a Pourbaix diagram (r²SCAN+U, with tabulated energies of ions and oxides) predicts that CoTaO₄ (P2/c) has a largest share of its atoms other than O and H that dissolve or leave as gas at pH 0 from 1.23 to 1.8 V of 50 %, a volume of the solids with oxygen that it turns into where it is least stable at pH 0 from 1.23 to 1.8 V, over its own of 0.7 and a largest driving force to decompose in water at pH 0 from 1.23 to 1.8 V of 0.16 eV per atom.